Simulation summary

MgZr₂Ge (space group P4/mmm, tetragonal) by PBEsol → volume 19 Å³ per atom
IrRhGe4 (space group P4/mmm) by r²SCAN → volume 17 Å³ per atom
Fe₂Ni₃Rh (space group Cmmm, orthorhombic) by r²SCAN → interband ε2 (3 eV) 17, interband ε2 (5 eV) 5.4
KSn (space group I4₁/acd, tetragonal) by r²SCAN → hole mass (in the ab plane) 0.63 m_e, hole mass (along c) 0.62 m_e
Y₂TiGaN (space group P4/mmm, tetragonal) by r²SCAN → field gradient Vzz (Ga) -3.58 ×10²¹ V/m², field gradient's asymmetry (Ga) 0.00, quadrupole coupling size (Ga) 14.8 MHz, highest NQR line (Ga) 7.40 MHz, field gradient Vzz (N) -2.36 ×10²¹ V/m², field gradient's asymmetry (N) 0.00
SrGaSn2 (space group C2/c) by r²SCAN → mean Bader basin volume (Sr) 21.0 Å³, mean Bader basin volume (Ga) 23.8 Å³, mean Bader basin volume (Sn) 33.5 Å³
C11b niobium disilicide (space group I4/mmm, tetragonal), (102) surface by r²SCAN → surface energy 1.9 J/m²
Ca₃N₂ (calcium nitride) (space group C2/m, monoclinic) by r²SCAN → volume 17 Å³ per atom
Sr2AsH (space group P21/c) by r2SCAN+rVV10 → electron effective mass 1.00 electron masses
Ba2Hf3O8 (space group C2/m), (31-1) surface, ending in O over O and Hf by r²SCAN → outer atoms move out from slab middle (O) -0.11 Å
Ba₃Mn₂ScO₉ (space group P3̄m1, trigonal) by r2SCAN+U → permittivity at 633 nm (ε1) 7.5, permittivity at 633 nm (ε2) 2.9
Rb₂Li₂PaSe₄ (space group C2/m, monoclinic) by r2SCAN+rVV10 → electron density of states mass 10 m_e, effective density of conduction states at 300 K 8.4e+20 per cm³, distance to the next conduction band of its spin 0.11 eV, hole density of states mass 25 m_e, effective density of valence states at 300 K 3.1e+21 per cm³, distance to the next valence band of its spin 1.66 eV
YPb₂SbO₆ (space group C2/m, monoclinic) by PBEsol → volume 14 Å³ per atom; vs lab value: YPb2SbO6 (C2/c): volume = 14.33 Å³/atom (300 K, diffraction)
Er3O2F5 (space group Pnma) by r²SCAN → isochoric specific heat at 298 K 0.332 J/(g K)
Ca₂YAg₉ (space group R3̄m, rhombohedral) by r²SCAN → resistivity times mean free path along worst axis 17.5 ×10⁻¹⁶ Ω m²
rock-salt magnesium selenide by r²SCAN → mean phonon frequency (Mg) 201 cm-1, mean phonon frequency (Se) 133 cm-1
C2H6Ag2N12 (space group C2/c) by HSE06+SOC (remark: The electrons are so heavy that they may hop rather than move in bands, which the calculation assumes) → undoped Seebeck coefficient (second, 900 K) 376 μV/K, undoped Seebeck coefficient (third, 900 K) 1005 μV/K
diamond-cubic germanium (space group Fd3̄m, cubic), Sr on a lattice site, growth conditions giving the lowest defect formation energy by r2SCAN with HSE06 band edges (remark: further charges may be stable) → formation energy with Fermi level in mid gap 3.48 eV
Au₇Cu (space group Fm3̄m, cubic) by EAM (force field) → bulk modulus 165 GPa
Zr6Ru5Pt (space group Immm) by r²SCAN → plasma frequency 3.79 eV, rms Fermi velocity 3.89 ×10⁵ m/s, resistivity times mean free path 14.9 ×10⁻¹⁶ Ω m², lowest plasma frequency 3.78 eV, highest plasma frequency 3.81 eV, resistivity times mean free path along best axis 14.3 ×10⁻¹⁶ Ω m²
bcc tungsten by r²SCAN → mean Bader basin volume (W) 15.9 Å³
half-Heusler TmPtSb, N substituting for Sb, growth conditions giving the lowest defect formation energy by r2SCAN with HSE06 band edges (remark: further charges may be stable) → formation energy with Fermi level in mid gap 4.48 eV
Cs2SnZn2Te4 (space group C2/m) by PET-MAD-S 1.6 (machine-learned potential) (remark: without LO-TO splitting) → highest zone-center phonon 191 cm⁻¹
ScTi₂Pt₂In₃ (space group Amm2, orthorhombic) by r²SCAN → interband ε2 (3 eV) 14, interband ε2 (5 eV) 10